DFT results

formula & symmetry & system & method & result & lab value \\
\hline
protactinium arsenide PaAs2 & #129 & - & DFT (r2SCAN) & volume per atom 21.9 A^3/atom & volume = 21.33 Å³/atom (diffraction) \\
CaBiGaB2O7 & #35 & T = 600 K & DFT (r2SCAN) & κ_L,a 1.4 W/(m·K); b-direction phonon thermal conductivity k_ph 1.5 W/(m·K); phonon thermal conductivity parallel to c 1.5 W/(m·K) & - \\